crystal & symmetry & system & method & remark & result & measured \\
\hline
TiPtGe & P63mc, No. 186 & - & SOGGA & - & formation energy -0.8 eV atom⁻¹ & - \\
Yb2Co(SO4)2(TeO3)2 & P-1, No. 2 & - & r²SCAN+U & - & fully spin-polarised energy range at the top of the valence band 0.10 eV; width of the fully spin-polarized energy window above the CBM 3.37 eV & - \\
Pd12CuBi3 & P4/mmm & - & r2SCAN & - & plasma energy 2.11 eV; √⟨v_F²⟩ 2.52 ×10⁵ m/s; product of resistivity and mean free path 34.2 ×10⁻¹⁶ Ω m²; lowest free-carrier plasma energy 1.82 eV; max. plasma freq. 2.24 eV; product of bulk resistivity and mean free path (ρ0λ) along the optimal axis 31.2 ×10⁻¹⁶ Ω m² & - \\
monoclinic Rb2KScF6 & - & - & r2SCAN & - & electron occupation of the 4p subshell per rubidium atom 6.0; centroid of the occupied Rb 4p PDOS (E_VBM = 0) -6.79 eV; electron occupation of the 3p subshell per potassium atom 6.0; centroid of the occupied K 3p PDOS (E_VBM = 0) -8.96 eV; electron occupation of the 3d subshell per scandium atom 1.0; centroid of the occupied Sc 3d PDOS (E_VBM = 0) -1.39 eV & - \\
rutile MgF2 & P42/mnm & S on F's site, in the growth that favours it most & r²SCAN with HSE06 band edges & further charges may be stable & defect formation enthalpy with the Fermi energy at midgap 3.15 eV & - \\
C10H3Br2Cl2IN2 & P1 & - & r²SCAN+rVV10 & - & electron effective mass at 9° from c* 10 m_e; electron mass 13° off the [1−10] direction 13 m_e; electron mass 10° off the [110] direction 17 m_e & - \\
In2AlGaS4 & Cm, No. 8 & under biaxial strain of -0.5% in the (010) plane & r2SCAN & - & static εr 26 & - \\
Ag2HfF7 & C2/c, No. 15 & - & r2SCAN & - & effective density of states in the valence band at 300 K 2e+20 cm⁻³; valence-band separation Ev1 − Ev2 within the VBM spin channel 0.00 eV; energy distance to the opposite-spin VBM 0.16 eV & - \\
La2GeS & I41/amd, No. 141 & - & r2SCAN & without scattering by electrons; metallic, and in good metals electrons carry most of the heat; the lattice part leaves out scattering by electrons, so may be too high & aa component of the lattice thermal conductivity tensor at 300 K (BTE with r2SCAN force constants) 10.44 W m⁻¹ K⁻¹; lattice thermal conductivity along the b axis at 300 K (BTE, r2SCAN) 10.44 W m⁻¹ K⁻¹; κph ∥ c (300 K, BTE, r2SCAN) 8.75 W m⁻¹ K⁻¹; isotope-pure κph at T = 300 K, averaged over directions (BTE, r2SCAN) 9.97 W m⁻¹ K⁻¹; LTC in the direction of easiest heat flow at 300 K from the phonon Boltzmann equation at the r2SCAN level 10.44 W m⁻¹ K⁻¹ & - \\
film of Cu(001) on Ti-ended 211 MAX-structured Ti2SC(0001) & - & - & r²SCAN+rVV10 & - & work of separation 4.00 J/m2; work of adhesion Wad (at most 2γ_metal) 4.00 J/m2; Young–Dupré contact angle 10.9 deg; interfacial distance 2.25 Å & - \\
Sc3Ru4Sn & R-3m, No. 166 & - & r2SCAN & - & CIELAB lightness 71; a* value -2; CIE b* -1; CIELAB chroma C* 2 & - \\
chalcopyrite silver indium sulfide & I-42d, No. 122 & - & r2SCAN & signs depend on the cell's orientation & e14 0.35 C m⁻²; e36 0.28 C m⁻² & - \\
cadmium oxide & P63mc, No. 186 & absolute temperature 300 K & r2SCAN & - & frequency at 50% cumulative lattice thermal conductivity 59 cm^-1; frequency at 90% cumulative lattice thermal conductivity 140 cm^-1 & - \\
Mg2Si2AsP3 & C2 & - & r2SCAN & - & K0 75 GPa & - \\
Ti3Nb3Ge2 & R32, No. 155 & - & r2SCAN & - & modulus of elasticity in shear 58.3 GPa; E-modulus 155 GPa; Poisson coefficient 0.33; mass per unit volume 7.13 g cm⁻³; bulk modulus −V(∂P/∂V) 155 GPa; universal anisotropy factor AU 0.43 & - \\
BiTaO4 & P-4m2 & - & r2SCAN & - & mean atomic volume 12 Å³/atom & BiTaO4 (Pnna): volume = 13.72 Å³/atom (diffraction) \\
Co2GaGe & Fm-3m, No. 225 & - & LDA & - & lowest zone-center optical phonon frequency (negative if imaginary) 186.1 cm^-1 & - \\
γ-tantalum oxynitride & - & - & G0W0 from r²SCAN & - & quasi-particle gap from single-shot GW 3.50 eV & band gap = 2.03 eV (powder, optical) \\
Na2SbB3O8 & P21/c, No. 14 & - & HSE06 & - & theoretical bandgap 5.8 eV & - \\
Pt2CuSn & I4/mmm, No. 139 & - & r2SCAN & - & modulus of elasticity in shear 57.7 GPa; E-modulus 158 GPa; Poisson coefficient 0.37; mass per unit volume 15.3 g cm⁻³; bulk modulus −V(∂P/∂V) 196 GPa; universal anisotropy factor AU 0.44 & - \\
Li2Cu2PoO6 & C2/m, No. 12 & - & HSE06 & - & theoretical bandgap 2.2 eV & - \\
AgMgGaTe3 & Cm, No. 8 & - & r²SCAN with spin–orbit coupling & The undoped crystal's own electrons and holes change the coefficient by 10 μV/K or more up to 10¹⁸ per cm³ at 600 K and up to 10¹⁹ at 900 K, and the second set's often at heavier doping and lower temperature too. Those values, of which some even have their sign reversed, hang on the gap, and on giving electrons and holes the same relaxation time. r2SCAN usually makes a gap too narrow. HSE06 gives these bands a gap of 0.97 eV & intrinsic thermopower along the most conductive direction at 300 K -137 uV/K; intrinsic thermopower along the most conductive direction at 600 K -98 uV/K; intrinsic thermopower along the most conductive direction at 900 K -95 uV/K; intrinsic Seebeck coefficient along the second most conductive axis at 300 K -610 uV/K; intrinsic Seebeck coefficient along the second most conductive axis at 600 K -321 uV/K; intrinsic Seebeck coefficient along the second most conductive axis at 900 K -212 uV/K & - \\
Rb2AuInI6 & P1, No. 1 & - & r²SCAN+rVV10 & - & ⟨V_Bader⟩(Rb) 31.1 Å^3; ⟨V_Bader⟩(Au) 34.4 Å^3; ⟨V_Bader⟩(In) 21.5 Å^3; ⟨V_Bader⟩(I) 52.6 Å^3 & - \\
CaTaAsO6 & P-31c & at 300 K & r2SCAN & - & phonon thermal conductivity 5.8 W m⁻¹ K⁻¹; isotopically pure lattice thermal conductivity 5.8 W m⁻¹ K⁻¹; κL at 100 nm grain size 4.0 W m⁻¹ K⁻¹; lattice thermal diffusivity 2.4 mm²/s; constant-volume heat capacity 2.43 MJ/(m³ K); anharmonic phonon linewidth as a percentage of phonon frequency (weighted by heat capacity) 1.9 & - \\
KNiPaS3 & Cmcm, No. 63 & - & r²SCAN with spin–orbit coupling & - & valence-band spin-splitting energy 0.00 meV; spin-splitting parameter α of the valence band 0.00 eV Å; conduction band spin-splitting energy 0.00 meV; spin-splitting coefficient α for conduction electrons 0.00 eV Å & - \\
Co7Sn8 & P2/m & - & r2SCAN & - & K0 114 GPa & - \\
LiV3Rh4Sb4 & P-43m, No. 215 & - & r2SCAN & - & magnetic moment per atom 0.0 μB per atom & - \\
HfRhP & Pnma, No. 62 & - & r2SCAN & - & main component Vzz of the EFG tensor at Hf -8.26 ×10²¹ V/m²; asymmetry parameter of the electric field gradient at Hf 0.06; unsigned quadrupole coupling constant (QCC) of Hf 673 MHz; Hf NQR frequency ν_NQR (highest line) 144 MHz; main component Vzz of the EFG tensor at Rh -1.02 ×10²¹ V/m²; asymmetry parameter of the electric field gradient at Rh 0.69 & - \\
CeCuSb2 & P4/nmm & - & r2SCAN & - & N(EF) including spin-orbit coupling 0.49 per eV per atom & - \\
Ba3SeO6 & R-3, No. 148 & - & r2SCAN & without LO-TO splitting & highest phonon wavenumber at q = 0 (without LO–TO splitting) 699 cm^-1 & - \\
Ti3NSe & Cmcm, No. 63 & - & r2SCAN & - & shortest Ti–N distance 2.02 Å; shortest Ti–Se distance 2.57 Å & - \\
amorphous Si42.86N57.14 (at.%) & - & P-on-Si substitution, arithmetic mean over sites & HSE06 & this method failed its lab check in oxides; a learned potential made the glass & (0/-1) defect level above the top of the valence band 2.69 eV; (0/-1) defect level below the bottom of the conduction band 1.52 eV; (+1/-1) defect level above the top of the valence band 2.70 eV; (+1/-1) defect level below the bottom of the conduction band 1.51 eV & - \\